DFT results

CrS2 (R3m), (0001) surface, ending in S over Cr, from the bulk band edges
functional: HSE
surface electron affinity: 5.84 eV

LiPN2 (I-42d), (001) surface, ending in half a plane of N over LiP, from the bulk band edges
functional: r²SCAN
surface electron affinity: 2.28 eV

beta-MoSi2 (P6222), (10-11) surface, ending in half a plane of Si over Si, from the bulk band edges
functional: HSE
surface electron affinity: 3.86 eV

InB3N2P2, freestanding sheet
functional: r²SCAN
remark: doubtful
electron affinity: 3.85 eV

In4S3Se3 (Pm), sheet, 2 layers
functional: EV93
remark: doubtful
surface electron affinity: 3.89 eV

Cd2Ge2As3P (C2, no. 5), (1 1 -1)-oriented surface, terminated by As over CdGe, from the bulk band edges
functional: HSE
surface electron affinity: 4.43 eV

B-type dysprosium oxide, (1 0 0)-oriented surface, terminated by O over Dy, from the bulk band edges
functional: r²SCAN
remark: 4f levels left out
surface electron affinity: 1.06 eV

LiSbF4 (lithium tetrafluoroantimonate) (P213, no. 198), (1 1 0)-oriented surface, terminated by SbF over F, from the bulk band edges
functional: HSE
surface electron affinity: 1.74 eV

AgGaGeSe4 (I-4), (110) surface, ending in AgGaSe2 over Se, from the bulk band edges
functional: HSE
surface electron affinity: 4.63 eV

AuAg3S2 (R32, no. 155), (10-11)-oriented surface, terminated by Ag over S, from the bulk band edges
functional: r²SCAN
surface electron affinity: 4.36 eV

corundum-type gallium oxide, (10-11)-oriented surface, terminated by O over Ga, from the bulk band edges
functional: HSE
surface electron affinity: 4.48 eV
observed: Ga2O3 (C2/m): surface electron affinity = 4 eV

PtS2Cl2 (C2/m, no. 12), freestanding sheet, 2 layers
functional: TASK
surface electron affinity: 6.26 eV

Ni2WC8N8 (I4/mcm, no. 140), (1 0 1)-oriented surface, terminated by C over C (out of CN), N (out of CN) and N, from the bulk band edges
functional: HSE
surface electron affinity: 2.63 eV

Mg6GeO8 (Fm-3m, no. 225), (1 0 0)-oriented surface, terminated by O over Mg4O2, from the bulk band edges
functional: HSE
surface electron affinity: 0.51 eV

Sr3SSe2 (P-3m1), (11-20) surface, 8.7 Å film
functional: HISS
surface electron affinity: 1.85 eV

VCa3N3 (Cmcm, no. 63), (0 0 1)-oriented surface, terminated by VCa3N3 over VCa3N3, from the bulk band edges
functional: HSE
surface electron affinity: 1.87 eV

ZrSe2 (zirconium diselenide) (P63mc, no. 186), freestanding sheet, 2 layers
functional: rev-vdW-DF2
remark: doubtful
surface electron affinity: 5.43 eV
observed: ZrSe2 (P-3m1): surface electron affinity = 5.02 eV ((001) face, photoemission threshold minus known band gap)

Cd2GeP4 (Pnma, no. 62), (1 0 0)-oriented surface, terminated by Cd2GeP2 over 2 P, from the bulk band edges
functional: r²SCAN
surface electron affinity: 4.24 eV

LaHI2, neutral vacancy on the lanthanum sublattice (VLa) in a sheet, 64-atom cell
functional: HSE
electron affinity: 5.28 eV

LiKS (P4/nmm, no. 129), (1 0 0)-oriented surface, 12.8 Å film
functional: TM
surface electron affinity: 1.61 eV

SnGe7Te8 (R3m, no. 160), (01-15)-oriented surface, terminated by Sn over 3 Ge, from the bulk band edges
functional: r²SCAN+rVV10
surface electron affinity: 3.98 eV

TiYF6 (Fm-3m, no. 225), (0 0 1)-oriented surface, 4.1 Å film
functional: HSE
surface electron affinity: 3.34 eV

Y2Si4CN6 (P21/c), (011) surface, ending in Y (out of YN) over N (out of YN) and SiC, from the bulk band edges
functional: HSE
surface electron affinity: 0.50 eV

BaYAgSe2S (Cmcm), (130) surface, ending in Ag over BaS, from the bulk band edges
functional: HSE
surface electron affinity: 2.58 eV

Cu2SiS3 (Cmc21), (100) surface, 10.8 Å film
functional: HSE
surface electron affinity: 3.14 eV

HfFeSbO6 (P42nm, no. 102), (1 0 0)-oriented surface, terminated by 3 O over FeHfSb, from the bulk band edges
functional: HSE
surface electron affinity: 5.61 eV

6H-perovskite Ru2InBa3O9, (0001)-oriented surface, terminated by a half-occupied layer of In over 3 O, from the bulk band edges
functional: r²SCAN
surface electron affinity: 4.30 eV

CaCN2 (calcium cyanamide) (Pnma, no. 62), (1 0 0)-oriented surface, terminated by N over C, from the bulk band edges
functional: r²SCAN
surface electron affinity: 0.95 eV

BaAsF10B (Pnma, no. 62), (1 0 0)-oriented surface, terminated by 3 F over F, As and 3 F, from the bulk band edges
functional: r²SCAN
surface electron affinity: 4.51 eV

YLa3O6 (Ia-3, no. 206), (1 1 1)-oriented surface, terminated by 3 O over 3 O and 3 O, from the bulk band edges
functional: r²SCAN
surface electron affinity: 1.78 eV

Ce2N2Se (P-3m1, no. 164), (10-11)-oriented surface, 12.1 Å film
functional: HSE
surface electron affinity: 1.34 eV

Li2SnO3 (lithium stannate) (Cmc21, no. 36), (1 0 0)-oriented surface, 10.1 Å film
functional: optB88-vdW
surface electron affinity: 3.89 eV